## MgAl₂O₄ spinel in Fd3̄m, cubic
DFT-r2SCAN results
root-mean-square displacement of Mg along one axis at 0 K: 0.046 Å
root-mean-square displacement of Al along one axis at 0 K: 0.042 Å
root-mean-square displacement of O along one axis at 0 K: 0.049 Å

## LaCu₃ in R3̄m, rhombohedral
r2SCAN+SOC results
atomic volume: 18.6 A^3/atom

## HfTi₂Sb in P4₂/mmc, tetragonal, start: r²SCAN
G0W0@r2SCAN results
hot-electron lifetime at 2 eV (G0W0): 3.9 fs
G0W0 electron inelastic mean free path at 2 eV: 1.1 nm
hot-hole lifetime at 2 eV (G0W0): 2.3 fs
G0W0 hole inelastic mean free path at 2 eV: 0.6 nm
G0W0 electron inelastic mean free path at 5 eV: 0.4 nm

## Hg2SnSiP4 in I-4, (001) surface, ending in half a plane of P over HgSn, from the bulk band edges
DFT-r2SCAN results
surface EA: 4.45 eV

## YAuS2 in R-3m, Y on Au's site
r2SCAN+rVV10 with HSE06 band edges results
remark: further charges may be stable
(+2/+1) defect level above the top of the valence band: 1.36 eV
(+2/+1) defect level below the bottom of the conduction band: 1.40 eV
(+1/0) defect level above the top of the valence band: 1.51 eV
(+1/0) defect level below the bottom of the conduction band: 1.24 eV

## wolframite NiWO₄
r2SCAN+U results
remark: without scattering by spins
a-axis lattice thermal conductivity κ_lat at room temperature (r2SCAN+U, phonon BTE): 8.42 W/(m·K)
lattice thermal conductivity along the b axis at room temperature (BTE, r2SCAN+U): 6.89 W/(m·K)
κL along c at room temperature (r2SCAN+U, phonon BTE): 12.37 W/(m·K)
largest eigenvalue of κ_lat (r2SCAN+U, phonon BTE, T = 300 K): 12.37 W/(m·K)
r2SCAN+U BTE mean phonon thermal conductivity at room temperature neglecting phonon-isotope scattering: 9.31 W/(m·K)

## Co₄Ga₃Ge in P4/mmm, tetragonal, at 10 GPa
DFT-PBEsol results
atomic volume: 11.1 A^3/atom

## α-GaGeTe
r2SCAN+rVV10 results
mean energy of the filled germanium 4p states measured from the valence band edge: -3.63 eV
n(Te 5s) per atom summed over filled states: 1.7
mean energy of the filled tellurium 5s states measured from the valence band edge: -11.70 eV
n(Te 5p) per atom summed over filled states: 4.2
mean energy of the filled tellurium 5p states measured from the valence band edge: -3.29 eV

## AgCu₂SbS₄ in I4̄2m, tetragonal
DFT-r2SCAN results
root-mean-square displacement of silver along the c axis at 298 K: 0.156 Å
u_rms,⊥c(Ag, 298 K): 0.167 Å
root-mean-square displacement of copper along the c axis at 298 K: 0.147 Å
u_rms,⊥c(Cu, 298 K): 0.142 Å
root-mean-square displacement of antimony along the c axis at 298 K: 0.093 Å
u_rms,⊥c(Sb, 298 K): 0.099 Å

## Mn₆FeCo in P4/mmm, tetragonal
DFT-r2SCAN results
ω_max: 290 1/cm
⟨ωph⟩: 198 1/cm
first-moment Debye temperature: 379 K
largest frequency gap in the phonon band structure: 0 1/cm
zero-point energy (ZPE): 36.8 meV per atom
cV(298 K): 0.415 J/(g K)

## Hf3Pd12Bi in P4/mmm
DFT-r2SCAN results
atomic volume: 16.2 A^3/atom

## Fr₃Co₂Br₈ in R3̄m, rhombohedral
r2SCAN+U+rVV10 results
DOS at the Fermi level: 0.66 per eV per atom

## I-Cu₂WS₄
DFT-HSE06 results
computed lowest direct bandgap: 2.69 eV
computed band gap with SOC: 2.32 eV
computed minimum direct band gap with spin-orbit coupling: 2.66 eV
expt.: optical gap = 2.1 eV (roughly, at an unstated temperature, by diffuse reflectance, on a powder)

## PtSnSe in Pca2₁, orthorhombic, point defect Hᵢ, at the defect's most favorable μ limit
r2SCAN with HSE06 band edges results
formation energy (charge +1, Fermi level at VBM): 1.04 eV
formation energy (charge 0, Fermi level at VBM): 1.68 eV

## elpasolite Cs₂NaScF₆ in Fm3̄m, cubic
DFT-r2SCAN results
ε_inf: 2.29
ε_ionic: 4.68
refractive index (RI): 1.51
birefringence: 0.000
normal-incidence reflectance below the band gap: 0.042
electronic polarizability: 12.3 Å³ per formula unit

## AlAs/GaAsP (P content 18.75%) on GaP₀.₆₂₅Sb₀.₃₇₅(001)
HSE06 + SOC results
CBO (GaAs₀.₈₁₂₅P₀.₁₈₇₅ − AlAs): -0.050 eV
VBO (AlAs − GaAs₀.₈₁₂₅P₀.₁₈₇₅): -0.548 eV
computed band gap Eg of AlAs: 1.959 eV
computed band gap Eg of GaAs₀.₈₁₂₅P₀.₁₈₇₅: 1.361 eV